compound & symmetry & case & method & remark & result & measured \\
\hline
NpBr$_3$ & P6$_3$/m & - & r2SCAN+rVV10 & - & mean atomic volume 29.8 Å³ per atom & volume 29.73 Å³/atom (diffraction) \\
SmScSi & I4/mmm & - & r2SCAN meta-GGA & - & average Bader charge of Sm 1.30 e; average Bader charge of Si -2.29 e & - \\
GaAl$_2$N$_3$ & P-3m1 & shear strain of +1.2% between the [0001] and [1-100] directions & r2SCAN meta-GGA & without LO-TO splitting & maximum zone-center phonon frequency (no LO-TO splitting) 794 cm^-1 & - \\
cubic InN & - & pressure: 2.5 GPa & r2SCAN meta-GGA & - & mean atomic volume 15.4 Å³ per atom & InN (P63mc) at ambient pressure: volume 15.39 Å³/atom (diffraction) \\
ordered Ba$_{0.5}$Ca$_{0.5}$SnO$_3$ & Pmn2$_1$ & - & r2SCAN meta-GGA & - & shear modulus G 85.4 GPa; elastic modulus 217 GPa; Poisson's ratio ν 0.27; crystal density 6.35 g/cm3; bulk modulus B 157 GPa; elastic anisotropy (universal index) 0.02 & - \\
CrSi$_2$ & Fddd & T/K = 600 & r2SCAN meta-GGA & - & phonon frequency below which 50% of the heat is carried for a grain size of 100 nm 218 cm^-1; phonon frequency below which 90% of the heat is carried for a grain size of 100 nm 363 cm^-1 & - \\
melt-quenched amorphous In$_{25.6}$Sn$_{8.6}$Si$_{3.4}$O$_{62.4}$ & - & - & r2SCAN+rVV10 & a learned potential made the glass; this method failed its lab check; its conductivities tend to be low & thermal conductivity (Allen-Feldman, 600 K) 0.841 W m⁻¹ K⁻¹ & - \\
Ba2Mg2As2O & P63/mmc & at 300 K & r2SCAN+rVV10 & - & 100 × F$_{cubic}$/F$_{harmonic}$ at classical thermal displacements 17; 100 × τ$_{4ph}$⁻¹/τ$_{total}$⁻¹ for heat-carrying modes 8; percent of lattice heat conduction due to interband phonon tunneling 2 & - \\
YCu$_4$In$_8$ & I4/mmm & - & r2SCAN meta-GGA & - & theoretical E$_{gap}$ 0.00 eV & - \\
Cu$_2$Au$_6$Al & Fmmm & - & r2SCAN meta-GGA & - & second-order elastic constant C$_{11}$ 182 GPa; second-order elastic constant C$_{12}$ 138 GPa; second-order elastic constant C$_{13}$ 127 GPa; second-order elastic constant C$_{22}$ 154 GPa; second-order elastic constant C$_{23}$ 144 GPa; second-order elastic constant C$_{33}$ 185 GPa & - \\
BaMg2P2 & P-3m1 & S on P's site & HSE06 hybrid DFT & - & transition level ε(+/0) measured from the VBM 1.76 eV; transition level ε(+/0) measured down from the CBM 0.03 eV & - \\
Ca2Ge7O16 & P-4b2 & at 300 K & r2SCAN meta-GGA & - & median free path ℓ of the phonons that carry heat 9.5 nm; median group velocity of heat-carrying phonons 2.2 km/s; median lifetime of heat-carrying phonons 4.5 ps & - \\
In2MoO6 & P42/mnm & - & r2SCAN+SOC & The undoped crystal's own electrons and holes change the coefficient by 10 μV/K or more up to 10¹⁸ per cm³ at 900 K, and the second set's often at heavier doping and lower temperature too. Those values hang on the gap, and on giving electrons and holes the same relaxation time. r2SCAN usually makes a gap too narrow. HSE06 gives these bands a gap of 2.32 eV & intrinsic Seebeck coefficient at 900 K with DOS scattering -720 μV K⁻¹ & - \\
Sc$_4$In$_2$O & I4/mmm & - & r2SCAN meta-GGA & - & reflectance (λ = 450 nm) 44 %; reflectance (λ = 550 nm) 43 %; reflectance (λ = 633 nm) 52 %; reflectance (λ = 650 nm) 52 % & - \\
C$_4$H$_8$AgNO$_4$S$_2$ & P2$_1$/c & - & r2SCAN+rVV10 & - & second-order elastic constant C$_{11}$ 25.3 GPa; second-order elastic constant C$_{12}$ 17.4 GPa; second-order elastic constant C$_{13}$ 13.1 GPa; second-order elastic constant C$_{22}$ 50.1 GPa; second-order elastic constant C$_{23}$ 16.4 GPa; second-order elastic constant C$_{33}$ 22.5 GPa & - \\
Zr$_5$NiSb$_3$ & P6$_3$/mcm & - & r2SCAN meta-GGA & - & n(Sb 5p) per atom summed over filled states 3.6; DOS-weighted average of E − E$_F$ over occupied Sb 5p states -3.70 eV & - \\
BaSr$_7$MnTi$_7$O$_{24}$ & R3m & - & HSE06 hybrid DFT & - & maximum absolute site-projected moment within Mn spheres 2.62 μ_B & - \\
ordered Hf$_{0.5}$Ti$_{0.5}$Ge$_2$ & Amm2 & ε$_{biax}$ = +2.4% in the (001) plane & r2SCAN meta-GGA & - & lowest q = 0 optical phonon frequency ν$_{opt}$ (minus sign if imaginary) 85.58 cm^-1 & - \\
SrCa3IrO6 & C2 & - & r2SCAN meta-GGA & - & ΔE$_f$ -2.58 eV atom⁻¹ & - \\
InGaSb$_2$(001) [zincblende (100)] deposited on HgCdTe$_2$(001) [zincblende (100)], fit 2 & - & - & HSE06 hybrid DFT & not checked against measurements & valence band offset of InGaSb$_2$ with respect to HgCdTe$_2$ 0.34 eV; conduction band offset of InGaSb$_2$ with respect to HgCdTe$_2$ 0.00 eV & - \\
SrPdAu$_4$ & P-6m2 & - & MS-B86bl & - & theoretical E$_{gap}$ 0.00 eV & - \\
SrPuN$_2$ & R-3m & - & r2SCAN meta-GGA & - & V$_{zz}$(Sr) -7.03 ×10²¹ V/m²; EFG asymmetry (Sr) 0.00; magnitude of e²qQ/h at the Sr site 51.8 MHz; Sr NQR frequency ν$_{NQR}$ (highest line) 8.64 MHz; V$_{zz}$(N) 1.22 ×10²¹ V/m²; EFG asymmetry (N) 0.00 & - \\
rhombohedral InSe(0001)/AlInP$_2$(100) [zincblende (110)] interface & - & - & r2SCAN+rVV10 & - & separation work 0.21 J m-2; smallest cross-interface atomic separation 3.32 Å; interface dipole -0.07 eV & - \\
SrLa$_2$Zn$_3$ & P4/mmm & - & r2SCAN meta-GGA & - & V$_{zz}$(Sr) -2.95 ×10²¹ V/m²; EFG asymmetry (Sr) 0.00; magnitude of e²qQ/h at the Sr site 21.7 MHz; Sr NQR frequency ν$_{NQR}$ (highest line) 3.62 MHz; V$_{zz}$(La) 3.18 ×10²¹ V/m²; EFG asymmetry (La) 0.00 & - \\